First-principles data

According to SevenNet-0 (machine-learned potential), VCrB2 (P-1, No. 2) has an enthalpy of formation of -0.75 eV atom⁻¹.
According to r2SCAN, Ti2WCu6 (P6/mmm) has an enthalpy of formation of 0.02 eV atom⁻¹.
According to HSE06, InGaAl4Sb2As4 (C2/m) (remark: doubtful: it includes the strain energy of another functional's geometry) has an enthalpy of formation of -0.11 eV atom⁻¹.
According to r2SCAN, zincblende CdS has an enthalpy of formation of -0.81 eV atom⁻¹. In the lab, it shows a formation enthalpy of -147.6 kJ/mol (powder, 298 K, oxide melt drop solution calorimetry).
According to r2SCAN+rVV10, HgBeTe2 (P-4m2, No. 115) has an enthalpy of formation of -0.26 eV atom⁻¹.
According to r2SCAN+U, KCeMnWO6 (R3m) has an enthalpy of formation of -2.60 eV atom⁻¹.
At the r2SCAN+U level, ZnMnIn2F6 (Fm-3m, No. 225) shows an enthalpy of formation of -2.36 eV atom⁻¹.
At the r2SCAN+U level, hausmannite (Mn3O4) shows an enthalpy of formation of -2.06 eV atom⁻¹. Experiment gives Mn3O4 (I41/amd) a formation enthalpy of -1387.8 kJ/mol (298 K).